r²SCAN-L run on HfVAg (P4/nmm, No. 129) finished: density of states within about 0.2 eV of the Fermi energy = 1.006 states/eV per atom
r²SCAN run on LaF3 (P63/mmc) (remark: without LO-TO splitting) finished: highest Γ-point phonon frequency = 451 cm^-1
r²SCAN+rVV10 with HSE06 band edges run on AgMg₂InSe₄ (I-42m, No. 121), point defect V_{Ag} (remark: further charges may be stable) finished: emission linewidth at 300 K for electron capture by the 0 charge state = 0.38 eV
r²SCAN+SOC run on La₂CuS₄ (P2₁/c, No. 14), conduction electrons finished: Seebeck coefficient at 300 K and a carrier concentration of 1e+18 cm⁻³ = -680 uV/K, Seebeck coefficient at 300 K and a carrier concentration of 1e+19 cm⁻³ = -482 uV/K, Seebeck coefficient at 300 K and a carrier concentration of 1e+20 cm⁻³ = -287 uV/K, Seebeck coefficient at 300 K and a carrier concentration of 1e+21 cm⁻³ = -104 uV/K
r²SCAN run on Ba₂IrO₅ (Pnma, No. 62) finished: occupation n_5p per Ba atom = 5.9, occupied Ba 5p band center relative to the valence band maximum = -11.22 eV, occupation n_5d per Ir atom = 6.1, occupied Ir 5d band center relative to the valence band maximum = -5.01 eV, occupation n_2p per O atom = 5.0, occupied O 2p band center relative to the valence band maximum = -2.73 eV
r²SCAN+U run on Al₃MoO₆ (Ia-3, No. 206) finished: largest local moment = 1.75 μB, magnetisation μ0M = 0.00 T, energy of the lowest non-ferromagnetic order relative to the ferromagnetic state = -8 meV per magnetic atom
r²SCAN+rVV10 shifted to the HSE06 gap run on Ge₃TeSe₂ (Cmc2₁, No. 36) finished: calculated blueshift of the absorption onset from the bandgap = 1.07 eV, direct absorption onset at α = 10 μm⁻¹ = 1.96 eV, limiting efficiency of a 0.5-micrometre-thick solar cell based on the direct absorption spectrum = 9.8 %
r²SCAN run on Hf₂NbNi (P4/mmm, No. 123) finished: interband contribution to ε2 at 3 eV = 15, interband contribution to ε2 at 5 eV = 12
r²SCAN run on FeNiPt₃ (C2/c, No. 15) finished: zz component of the Fe electric-field-gradient tensor in its principal axis system = -2.68 ×10²¹ V/m², (Vxx − Vyy)/Vzz at the Fe site = 0.17, zz component of the Ni electric-field-gradient tensor in its principal axis system = 2.15 ×10²¹ V/m², (Vxx − Vyy)/Vzz at the Ni site = 0.23, abs(CQ) for Ni = 8.43 MHz, highest Ni NQR frequency = 4.25 MHz
r²SCAN+rVV10 shifted to the HSE06 gap run on Na₃AuTe₂ (R-3c, No. 167) finished: direct absorption onset at α = 1 μm⁻¹ = 3.21 eV, calculated blueshift of the absorption onset from the bandgap = 0.44 eV, direct absorption onset at α = 10 μm⁻¹ = 3.59 eV, optical absorption coefficient for vertical transitions at a wavelength of 589 nm = 0.00 per μm, limiting efficiency of a 0.5-micrometre-thick solar cell based on the direct absorption spectrum = 2.3 %
GGA-PBEsol run on Sr₄MgZnSbAs₃ (Cm, No. 8) finished: calculated band gap = 0.45 eV
GGA-PBEsol run on Fe3Sn (Immm) finished: net magnetic moment μ = 1.54 μ_B/atom; vs experiment: Fe3Sn (P63/mmc): saturation moment per atom 1.7 μB (single crystal, 2 K, SQUID magnetometry)
r²SCAN run on LiSrInF₆ (P312, No. 149) finished: formation energy per atom = -3.36 eV atom⁻¹
vdW-DF3-opt2 run on CsKGe₂H₆ (Pm, No. 6) finished: electron effective mass = 0.75 mₑ
r²SCAN with HSE06 band edges run on film of lanthanum on aluminum phosphide (110) (remark: this method failed a lab check: a barrier's change between two contacts on one III–V crystal; this method failed a lab check: a barrier's change between two nitrides or other such compounds on Si or Ge) finished: electron barrier height = 0.564 eV, hole barrier height = 1.69 eV
HSE run on HfTeS₄ (P2/m, No. 10) finished: calculated monolayer bandgap Eg = 1.78 eV